* Co2UP2 (space group P4/nmm, #129): MACE-MPA-0 (machine-learned potential) c44 101.8 GPa, Poisson's ratio (Voigt–Reuss–Hill average) 0.294, polycrystalline longitudinal elastic wave velocity vl 5.240 km/s, S-wave velocity of the polycrystalline material 2.831 km/s, elastic Debye temperature θD 392.6 K
* Na2RbFrOBr2 (space group I4mm, #107): PET-MAD-S 1.6+D3(BJ) (machine-learned potential) c44 4.00 GPa, highest Γ-point phonon frequency of the simulation cell 308.3 cm-1, Poisson's ratio (Voigt–Reuss–Hill average) 0.266
* AlAg4Mg3 (space group I4/mmm, #139): PET-OMAD-S (machine-learned potential) c44 54.47 GPa, Poisson's ratio (Voigt–Reuss–Hill average) 0.332
* Pt7LuCa2P3 (space group I-4m2, #119): MACE-MPA-0 (machine-learned potential) c44 34.22 GPa, Poisson's ratio (Voigt–Reuss–Hill average) 0.364, polycrystalline longitudinal elastic wave velocity vl 3.900 km/s, S-wave velocity of the polycrystalline material 1.806 km/s, elastic Debye temperature θD 232.8 K
* ZnHg2SeTe2 (space group I-4m2, #119): DFT (LDA) c44 24.66 GPa, Poisson's ratio (Voigt–Reuss–Hill average) 0.350, polycrystalline longitudinal elastic wave velocity vl 3.184 km/s, S-wave velocity of the polycrystalline material 1.530 km/s, elastic Debye temperature θD 165.3 K
* GaRu3Ti2 (space group P4/mmm, #123): DFT-PBEsol c44 88.69 GPa, Poisson's ratio (Voigt–Reuss–Hill average) 0.296, polycrystalline longitudinal elastic wave velocity vl 6.372 km/s, S-wave velocity of the polycrystalline material 3.429 km/s, elastic Debye temperature θD 474.4 K
* NiGe (space group P4/mmm), on the lattice of NiSi: CHGNet 0.3.0 (machine-learned potential) c44 35.41 GPa, Poisson's ratio (Voigt–Reuss–Hill average) 0.452, polycrystalline longitudinal elastic wave velocity vl 6.807 km/s, S-wave velocity of the polycrystalline material 2.008 km/s, elastic Debye temperature θD 305.1 K
* CrGaInScO6 (space group R3, #146): PET-OMat-S (machine-learned potential) c44 80.04 GPa, highest Γ-point phonon frequency of the simulation cell 626.2 cm-1, formation energy referenced to the R3 phases of ScIn2CrO6 and ScGa2CrO6 3.527 meV per atom, Poisson's ratio (Voigt–Reuss–Hill average) 0.305, polycrystalline longitudinal elastic wave velocity vl 7.130 km/s, S-wave velocity of the polycrystalline material 3.775 km/s
* SnCaS2 (space group P4/mmm, #123): DFT-PBEsol c44 18.72 GPa, Poisson's ratio (Voigt–Reuss–Hill average) 0.273, polycrystalline longitudinal elastic wave velocity vl 5.144 km/s, S-wave velocity of the polycrystalline material 2.876 km/s, elastic Debye temperature θD 334.4 K
* wurtzite BP (space group P6_3mc, #186): DFT-r2SCAN c44 145.2 GPa, Poisson's ratio (Voigt–Reuss–Hill average) 0.116, polycrystalline longitudinal elastic wave velocity vl 11.66 km/s, S-wave velocity of the polycrystalline material 7.681 km/s, elastic Debye temperature θD 1105 K; vs experimental value: BP (F-43m): Poisson's ratio 0.15 (polycrystal, derived from nanoindentation modulus and X-ray bulk modulus); BP (sphalerite, F-43m): Debye temperature 980 K (approximate)
* ZnHg4S2Te3 (space group R3m, #160): PET-MAD-S 1.6 (machine-learned potential) c44 12.41 GPa, Poisson's ratio (Voigt–Reuss–Hill average) 0.349, polycrystalline longitudinal elastic wave velocity vl 2.962 km/s, S-wave velocity of the polycrystalline material 1.425 km/s, elastic Debye temperature θD 153.2 K
* Sn2Ge3SeTe4 (space group R3m): MACE-MPA-0 (machine-learned potential) c44 12.26 GPa, Poisson's ratio (Voigt–Reuss–Hill average) 0.302, polycrystalline longitudinal elastic wave velocity vl 2.744 km/s, S-wave velocity of the polycrystalline material 1.461 km/s, elastic Debye temperature θD 157.3 K
* Cs3SbF6 (space group R3, #146): SevenNet-l3i5 (machine-learned potential) c44 6.35 GPa, Poisson's ratio (Voigt–Reuss–Hill average) 0.359, polycrystalline longitudinal elastic wave velocity vl 2.683 km/s, S-wave velocity of the polycrystalline material 1.259 km/s, elastic Debye temperature θD 144.9 K
* Zr3NO (space group R-3, #148): MACE-MPA-0 (machine-learned potential) c44 84.93 GPa, Poisson's ratio (Voigt–Reuss–Hill average) 0.304, polycrystalline longitudinal elastic wave velocity vl 6.639 km/s, S-wave velocity of the polycrystalline material 3.522 km/s, elastic Debye temperature θD 477.8 K
* Ga4ZnPd3Sr2 (space group P-4m2, #115), at the lattice parameters of Sr2Au3ZnGa4: PET-OMat-S (machine-learned potential) c44 4.96 GPa, Poisson's ratio (Voigt–Reuss–Hill average) 0.414, polycrystalline longitudinal elastic wave velocity vl 3.167 km/s, S-wave velocity of the polycrystalline material 1.216 km/s, elastic Debye temperature θD 146.7 K
* OsNi6Cu (space group P4/mmm): MACE-MPA-0 (machine-learned potential) c44 129.6 GPa, Poisson's ratio (Voigt–Reuss–Hill average) 0.299, polycrystalline longitudinal elastic wave velocity vl 5.574 km/s, S-wave velocity of the polycrystalline material 2.987 km/s, elastic Debye temperature θD 440.1 K
* Cu2AuPd5 (space group I4/mmm, #139): MACE-MPA-0 (machine-learned potential) c44 75.15 GPa, Poisson's ratio (Voigt–Reuss–Hill average) 0.348, polycrystalline longitudinal elastic wave velocity vl 4.197 km/s, S-wave velocity of the polycrystalline material 2.024 km/s, elastic Debye temperature θD 274.7 K
* Cd2ZnS2Te (space group P3m1): DFT-PBEsol c44 15.91 GPa, Poisson's ratio (Voigt–Reuss–Hill average) 0.352, polycrystalline longitudinal elastic wave velocity vl 3.874 km/s, S-wave velocity of the polycrystalline material 1.852 km/s, elastic Debye temperature θD 210.1 K
* ZnTi2Sb3 (space group P-4m2, #115): PET-OMAD-S (machine-learned potential) c44 58.72 GPa, Poisson's ratio (Voigt–Reuss–Hill average) 0.254, polycrystalline longitudinal elastic wave velocity vl 4.830 km/s, S-wave velocity of the polycrystalline material 2.774 km/s, elastic Debye temperature θD 340.6 K
* TlIrFeHf (space group F-43m, #216): DFT-PBEsol c44 103.8 GPa, Poisson's ratio (Voigt–Reuss–Hill average) 0.324, polycrystalline longitudinal elastic wave velocity vl 4.329 km/s, S-wave velocity of the polycrystalline material 2.209 km/s, elastic Debye temperature θD 292.0 K
* FeIn3 (space group P42/mnm): SevenNet-0 (machine-learned potential) (remark: doubtful: it relaxed to a cell whose proportions differ from the given one's by over 8%) c44 16.86 GPa, Poisson's ratio (Voigt–Reuss–Hill average) 0.384, polycrystalline longitudinal elastic wave velocity vl 3.154 km/s, S-wave velocity of the polycrystalline material 1.368 km/s, elastic Debye temperature θD 165.6 K
* Mn3Pd4In (space group I4/mmm): PET-OMat-S (machine-learned potential) (remark: not the ground state) c44 73.02 GPa, Poisson's ratio (Voigt–Reuss–Hill average) 0.362, polycrystalline longitudinal elastic wave velocity vl 4.322 km/s, S-wave velocity of the polycrystalline material 2.011 km/s, elastic Debye temperature θD 268.9 K
* InCuPt2 (space group I4/mmm, #139): PET-OMat-S (machine-learned potential) c44 60.78 GPa, Poisson's ratio (Voigt–Reuss–Hill average) 0.352, polycrystalline longitudinal elastic wave velocity vl 4.020 km/s, S-wave velocity of the polycrystalline material 1.922 km/s, elastic Debye temperature θD 256.3 K
* ScLaO2 (space group R-3m, #166): SevenNet-l3i5 (machine-learned potential) c44 27.24 GPa, Poisson's ratio (Voigt–Reuss–Hill average) 0.357, polycrystalline longitudinal elastic wave velocity vl 5.904 km/s, S-wave velocity of the polycrystalline material 2.783 km/s, elastic Debye temperature θD 344.7 K